How well do first-principles methods describe monoclinic Ga2O3?

Band gap. Calculations give 2.19 eV with DFT-PBE, 4.50 eV with mBJ, 4.85 eV with G0W0 with spin-orbit coupling, 3.70 eV with GW (G0W0@PBE), 2.20 eV with PBEsol+D3, 2.79 eV with EV93, 2.21 eV with DFT-PBEsol, 2.22 eV with LDA+U+SOC, 4.90 eV with PBE0, 2.34 eV with optB86b-vdW, 3.12 eV with HLE17, on the r2SCAN structure, 7.38 eV with CAM-B3LYP, on the r2SCAN structure, 2.65 eV with RPBE+D3 and 5.41 eV with GW (G0W0@HSE06). In the lab it is 4.87 eV (single crystal).

Thermal expansion at 300 K. Calculations give 5.08 10⁻⁶/K with DFT-PBEsol, 5.3 10⁻⁶/K with fully quasi-harmonic phonons in HSE06 (with r2SCAN's k-mesh correction), 5.904 10⁻⁶/K with PET-OMAD-S (machine-learned potential), 5.2 10⁻⁶/K with DFT-r2SCAN, 5.5 10⁻⁶/K with PBEsol, quasi-harmonic to first order, 5.2 10⁻⁶/K with first-order quasi-harmonic phonons in HSE06 (with r2SCAN's k-mesh correction) and 5.1 10⁻⁶/K with r2SCAN, quasi-harmonic to first order. Measurements give 7 10⁻⁶/K and 3.65 10⁻⁶/K (295 K, powder X-ray diffraction).

Cohesive energy. Calculations give 4.75 eV/atom with DFT-PBE, 5.07 eV/atom with r2SCAN+rVV10, 4.71 eV/atom with the RPA on formation and cohesion (on r2SCAN's orbitals), 4.71 eV/atom with RPA, on the r2SCAN structure, 4.93 eV/atom with DFT-r2SCAN and 5.2 eV/atom with diffusion Monte Carlo, on the r2SCAN structure. Measurements give 4.9031 eV per atom (β, monoclinic, 0 K).

Electron mass. Calculations give 0.28 m_e with HSE06 with spin-orbit coupling where it matters, over all directions, 0.27 m_e with DFT-r2SCAN, 0.27 m_e with r2SCAN, without spin-orbit coupling, over all directions, 0.28 m_e with HSE06 with spin-orbit coupling where it matters and 0.27 m_e with r2SCAN+rVV10. Measurements give 0.28 m_e (β) and 0.284 m_e (β, single crystal, 300 K, isotropic, no detectable anisotropy, n-type, optical Hall effect).

Heat capacity at 300 K. Calculations give 94 J/(K mol Ga2O3) with PET-OMAD-S (machine-learned potential), 93.55 J/(K mol Ga2O3) with DFT-PBEsol, 92 J/(K mol Ga2O3) with first-order quasi-harmonic phonons in HSE06 (with r2SCAN's k-mesh correction), 92 J/(K mol Ga2O3) with r2SCAN, quasi-harmonic to first order, at constant pressure, with the electrons' part, if any, 94 J/(K mol Ga2O3) with PBEsol, quasi-harmonic to first order, at constant pressure, with the electrons' part, if any and 91.7 J/(K mol Ga2O3) with DFT-r2SCAN. Experiment gives 91.8 J/(mol K) (heat capacity, 298 K) and 91.2 J/(mol K) (heat capacity, 298.15 K).

Direct gap. Calculations give 3.30 eV with LAK, on the r2SCAN structure, 4.58 eV with GW (G0W0@r2SCAN), 5.12 eV with an optimally tuned hybrid with spin-orbit coupling, on the r2SCAN structure, 2.24 eV with DFT (LDA), 4.20 eV with HSE06, on the r2SCAN structure, 2.23 eV with DFT-PBEsol, 2.22 eV with DFT-PBE, 4.90 eV with PBE0, 2.21 eV with optB88-vdW, 3.12 eV with r2SCAN+D3, 4.08 eV with TASK, 1.88 eV with BLYP, 9.76 eV with LC-ωPBE, on the r2SCAN structure and 4.55 eV with mBJ. Measurements give 4.9 eV (smallest direct gap, β, ARPES) and 4.76 eV (smallest direct gap, β, monoclinic).